| formula | space group | case | lab value | theory | remark | result |
|---|---|---|---|---|---|---|
| C14H18Au2Cl4N2 | C2/m | -0.75% equibiaxial strain in (001) | unstrained C14H18Au2Cl4N2 (C2/m): volume = 11.88 Å³/atom (298 K, diffraction) | r2SCAN+D3(BJ) | - | volume 10.9 Å³/atom |
| ordered BaGeAs0.5P1.5 | C2 | under uniaxial strain of +1.6% in the [001] direction, other dimensions fixed | - | M11 | - | calculated smallest direct gap 5.121 eV |
| Ti3V3N | Fd-3m | - | - | DFT (r2SCAN) | - | permittivity at 633 nm (ε1) 2.5; permittivity at 633 nm (ε2) 32 |
| ZrTi3S8 | R-3m | at 1.5 GPa | - | GFN1-xTB (tight binding) | without LO-TO splitting | top optical phonon 355 cm-1 |
| Ba4Cu2Sc2O9 | Fmmm | neutral O-site vacancy, O-rich | - | DFT (r2SCAN) | - | defect formation energy 1.19 eV |
| SrCo6O11 | P63/mmc | - | - | r2SCAN+U | - | elastic constant (C11) 381 GPa; elastic constant (C12) 144 GPa; elastic constant (C13) 112 GPa; elastic constant (C33) 291 GPa; elastic constant (C44) 100 GPa |
| Ag2SbTeSe2 | Cmc21 | - | - | r2SCAN+rVV10 | - | states at Fermi level with spin-orbit coupling 0.43 per eV per atom |
| GaGeAsS | P3m1 | at a temperature of 300 K | - | r2SCAN+rVV10 | - | lattice thermal conductivity 20 W/(m K); isotopically pure lattice thermal conductivity 21 W/(m K); lattice thermal conductivity in 100 nm grains 10 W/(m K); lattice thermal diffusivity 12 mm²/s; isochoric heat capacity 1.64 MJ/(m³ K); heat capacity weighted anharmonic linewidth percent of frequency 0.58 |
| Ca2MgSbAs | Cmc21 | - | - | DFT (r2SCAN) | - | energy of formation -1.15 eV/atom |
| ordered Cs1.5Rb0.5KBi | P3m1 | - | - | r2SCAN+rVV10 | - | mean electron mass 0.16 m_e |
| RbMgFe2Cl8 | C2/m | - | - | r2SCAN+U+rVV10 | - | site moments (Fe) 3.71 μB |
| SrMg5In7 | Imm2 | - | - | DFT (r2SCAN) | - | reflectance (450 nm) 79 %; reflectance (550 nm) 77 %; reflectance (633 nm) 75 %; reflectance (650 nm) 74 % |
| D022 VPd3 | - | +2% equibiaxial strain in (001) | unstrained VPd3 (I4/mmm): volume = 14.34 Å³/atom (diffraction) | MEAM (force field) | - | volume 14.7 Å³/atom |
| Tl2MnUCl8 | P2/m | - | - | hybrid DFT (HSE06) | - | calculated least direct gap 2.70 eV |
| Pt7Cu/ZnO(0001) Schottky contact | - | - | - | r2SCAN with HSE06 band edges | this method failed its lab check | electron barrier 0.96 eV; hole barrier 1.54 eV |
| Sr4FeSbO8 | Cmmm | - | - | r2SCAN+U and HSE06 | has imaginary modes | electronic permittivity 3.78; ionic permittivity 17.5; refractive index 1.94; birefringence 0.031; reflectance below the gap 0.103; electronic polarisability 22.7 Å³ per formula unit |
| Ag2CdSnS4 | I-42m | - | - | hybrid DFT (HSE06) | - | calculated least direct gap 1.31 eV; calculated band gap with spin-orbit coupling 1.29 eV; calculated least direct gap with spin-orbit coupling 1.29 eV |
| Mg6ZnO7 | R-3m | - | - | TASK | - | mean electron mass 0.60 m_e |
| AgZn2AlTe4 | I-42m | - | - | DFT (r2SCAN) | - | volume 29.6 Å³/atom |
| β-HfB2O5 | - | - | - | DFT (r2SCAN) | - | nearest neighbours (B–O) 1.42 Å; nearest neighbours (Hf–O) 2.08 Å |
| orthorhombic Sr2Si | Pnma | - | volume = 33.35 Å³/atom (diffraction) | DFT (r2SCAN) | - | volume 33.4 Å³/atom |
| Na2Ag2HgCl6 | C2/m | - | - | r2SCAN+rVV10 | - | energy of formation -1.24 eV/atom |
| Cr2TiS4 | Cm | - | - | DFT (r2SCAN) | - | energy above hull 21 meV/atom; cohesive energy 4.57 eV/atom; density 3.90 g/cm³ |
| Na3NpSb2Se6 | C2/m | - | - | r2SCAN+rVV10 | - | energy above hull 16 meV/atom; cohesive energy 3.57 eV/atom; density 5.49 g/cm³; formation energy with spin-orbit coupling -1.041 eV/atom |
| BiN2F5 | Immm | strained +3.6% in shear between [010] and [100] | - | r2SCAN+D3(BJ) | - | lowest optical phonon at the zone centre (negative if imaginary) 45.64 cm⁻¹ |
| Sc3Sb4 | P4/nmm | - | - | DFT (r2SCAN) | - | density 5.79 g/cm³; energy above competing phases 118 meV/atom; cohesive energy 4.01 eV/atom; states at Fermi level 0.41 per eV per atom |
| HgZnS2 | P-4m2 | Al on Zn's site | - | hybrid DFT (HSE06) | - | transition level above valence band (+1/0) 1.54 eV; transition level below conduction band (+1/0) 0.00 eV |
| AgCu2AsTe4 | I-42m | - | - | r2SCAN+rVV10 | - | field gradient Vzz (As) 1.29 ×10²¹ V/m²; field gradient's asymmetry (As) 0.00; quadrupole coupling size (As) 9.73 MHz; highest NQR line (As) 4.86 MHz; field gradient Vzz (Te) 62.4 ×10²¹ V/m²; field gradient's asymmetry (Te) 0.00 |
| ordered Mg0.6Hg0.4Se | I-4m2 | - | - | PET-OMAD-S (machine-learned potential) | - | bulk modulus 47 GPa |
| Cs3KAu2Bi2 | Pm | - | - | DFT (PBEsol) | - | volume 40.4 Å³/atom |
| Cu2In2TeS3 | C2 | N on Te's site, in the growth that favours it most | - | r2SCAN with HSE06 band edges | - | formation energy with Fermi level in mid gap 2.74 eV |
| Ba3SrMg2Si4O14 | Cm | - | - | DFT (r2SCAN) | - | largest shear thickness coupling k2 0.4 %; largest clamped film e31f 0.17 C/m²; largest harvesting figure 0.47 GPa |